Simulation summary

Q: What does DFT (r2SCAN) give for CsCl-type NiIn?
A: The cell volume per atom is 15 Å3/atom.

Task: estimate the DFT-PBEsol result for ordered Zr₀.₅Ti₀.₅PtNiCd (P4̄m2) (superlattice with a 2 + 2 repeat).
Answer: cell volume per atom 15 Å3/atom

Task: estimate the DFT-PBEsol result for InB2NSb2 (Cm).
Answer: cell volume per atom 18 Å3/atom

Q: What does DFT (r2SCAN) give for BaCu (Pnma)?
A: The cell volume per atom is 35 Å3/atom.

Task: estimate the r2SCAN+rVV10 result for Ba₃Ga₂Sb₄ (C2/m).
Answer: cell volume per atom 34 Å3/atom

Q: What does DFT-PBEsol give for SrNiPtZn₂ (Cmcm)?
A: The cell volume per atom is 18 Å3/atom.

Measurements on unstrained Zr3O (R-3c) find a volume of 17.83 Å³/atom (diffraction).
Q: What does SevenNet-0 (machine-learned potential) give for Zr₃O (R3̄c) ((112̄0) biaxial strain, ε = +2%)?
A: The cell volume per atom is 19 Å3/atom.

Task: estimate the DFT (r2SCAN) result for RuAsP (Pmn21).
Answer: cell volume per atom 16 Å3/atom

When AgGaS2 (I-42d) is measured, the volume is 21.15 Å³/atom (diffraction).
Task: estimate the DFT-PBEsol result for AgGaS2 (P-4m2).
Answer: cell volume per atom 21 Å3/atom

Measurements on PdF2 (P42/mnm) find a volume of 13.87 Å³/atom (diffraction).
Task: estimate the DFT (r2SCAN) result for rutile-type palladium(II) fluoride (P4₂/mnm).
Answer: cell volume per atom 13 Å3/atom

Task: estimate the DFT (r2SCAN) result for IrPd₄Zn₅ (P4/mmm).
Answer: cell volume per atom 14 Å3/atom

Task: estimate the hybrid DFT (HSE06) result for Ti₄W₅ (P3̄m1) ((101̄0) biaxial strain, ε = +1%).
Answer: cell volume per atom 16 Å3/atom

Task: estimate the r2SCAN+rVV10 result for Fe₃Cu (Pmm2).
Answer: cell volume per atom 12 Å3/atom

Q: What does hybrid DFT (HSE06) give for ordered Mg₀.₈Zn₀.₂O (C2/c)?
A: The cell volume per atom is 9 Å3/atom.

Task: estimate the DFT (r2SCAN) result for In₂TeS₄ (I4/m).
Answer: cell volume per atom 27 Å3/atom

Q: What does DFT (r2SCAN) give for HfZrTiPd₄As₄ (Pm)?
A: The cell volume per atom is 18 Å3/atom.

Q: What does DFT (r2SCAN) give for Nb₂Mn₃Ir (P6₃/mmc)?
A: The cell volume per atom is 15 Å3/atom.

Task: estimate the DFT (r2SCAN) result for Li2AcReN4 (Pmn21).
Answer: cell volume per atom 14 Å3/atom

Task: estimate the DFT (r2SCAN) result for Nb₂FeCo₉ (P4/mmm).
Answer: cell volume per atom 12 Å3/atom

Task: estimate the r2SCAN+rVV10 result for C₂₄H₂₃BrO₃ (P1).
Answer: cell volume per atom 10 Å3/atom

In the lab, Li2O2 (P63/mmc) shows a volume of 8.37 Å³/atom (diffraction).
Q: What does DFT (r2SCAN) give for lithium peroxide (Li₂O₂) (R3m)?
A: The cell volume per atom is 9 Å3/atom.

Q: What does r2SCAN+rVV10 give for a statistically disordered mixed crystal of PbₓBa₁₋ₓSe (x = 0.486) (Fm3̄m)?
A: The cell volume per atom is 33 Å3/atom.

Measurements on V3Si (Pm-3n) find a volume of 13.24 Å³/atom (diffraction).
Q: What does DFT (LDA) give for trivanadium silicide (V₃Si) (Pm3̄m)?
A: The cell volume per atom is 13 Å3/atom.

Task: estimate the rVV10 result for Hf2NbSe2Te4 (P3m1) (+1% uniaxial strain along [11-20]).
Answer: cell volume per atom 28 Å3/atom

Q: What does PET-OMAD-S+D3(BJ) (machine-learned potential) give for CAl₄Cl₆O (R3m) (at 1 gigapascals)?
A: The cell volume per atom is 23 Å3/atom.

Q: What does DFT (r2SCAN) give for a statistically disordered mixed crystal of GaN₁₋ₓAsₓ (x = 0.071) (P6₃mc)?
A: The cell volume per atom is 12 Å3/atom.

Q: What does DFT (r2SCAN) give for Zn₃AuInO₅ (P3m1)?
A: The cell volume per atom is 13 Å3/atom.

Measurements on SeOF2 (Pca21) find a volume of 16.44 Å³/atom (diffraction).
Q: What does r2SCAN+rVV10 give for seleninyl fluoride (SeOF₂) (Pca2₁)?
A: The cell volume per atom is 15 Å3/atom.

Q: What does MEAM (force field) give for FeCo7 (Fm-3m) (-2% biaxial strain in the (001) plane)?
A: The cell volume per atom is 11 Å3/atom.

In the lab, ZnIn2S4 (R3m) shows a volume of 22.90 Å³/atom (diffraction).
Q: What does DFT (r2SCAN) give for zinc indium sulfide (ZnIn₂S₄) (P4̄2m)?
A: The cell volume per atom is 24 Å3/atom.

Task: estimate the DFT (r2SCAN) result for MgFe₂O₃ (Immm).
Answer: cell volume per atom 10 Å3/atom

Task: estimate the mBEEF result for Heusler TiRu₂Al.
Answer: cell volume per atom 14 Å3/atom